formula, source, volume of the unit cell [Å³]
"Pb10(VO4)6F2 (apatite, P63/m, Z = 1)", lab-measured, 650
"Hf3Te2 (I4/mmm, Z = 2, cell quoted from ICSD entry 75936)", lab-measured, 243
"Sb (A7, R-3m, 6 atoms per cell, hexagonal axes)", lab-measured, 180
"TaSe2 (P63/mmc, Z = 4, diffraction)", lab-measured, 260
"Rb2NaMoF6 (Fm-3m, Z = 4, diffraction)", lab-measured, 643
"Nd2AlNO3 (I4mm, 14 atoms per cell, 295 K, synchrotron X-ray and neutron powder diffraction)", lab-measured, 172
"ZrFe2 (Fd-3m, 24 atoms per cell, polycrystal, X-ray diffraction at room temperature)", lab-measured, 352
"HCS (P21/c, Z = 12, 293 K, diffraction)", lab-measured, 497